Calculated properties

| compound | space group | case | functional | lowest zone-center optical phonon frequency from r2SCAN (imaginary modes shown as negative) [cm^-1] | highest zone-centre mode frequency from r²SCAN, neglecting LO–TO splitting [cm^-1] | ω_min at cell-doubling q-points (r2SCAN, negative if imaginary) [cm^-1] | frequency of the leading phonon instability in r²SCAN (negative, 0 if no mode is unstable) [cm^-1] | highest frequency in the r²SCAN phonon dispersion [cm^-1] | mean vibrational frequency from the r²SCAN functional [cm^-1] | expt. |
|---|---|---|---|---|---|---|---|---|---|---|
| Ti3PtC2 | P63/mmc, No. 194 | element: Pt, at: M | r2SCAN, harmonic | 48 | 667 | 28 | 0 | 710 | 357 | - |
| A15 Nb3Sb | - | - | r2SCAN, harmonic | 111 | 241 | 76 | 0 | 259 | 171 | highest zone-centre phonon 257 cm⁻¹ (single crystal, 283 K, Raman scattering) |
| LaNi2Ge2 | I4/mmm, No. 139 | - | r2SCAN, harmonic | 34 | 236 | 27 | 0 | 236 | 148 | - |
| Ba3Zn4 | Immm, No. 71 | - | r2SCAN+rVV10, harmonic | 39 | 142 | 18 | 0 | 142 | 83 | - |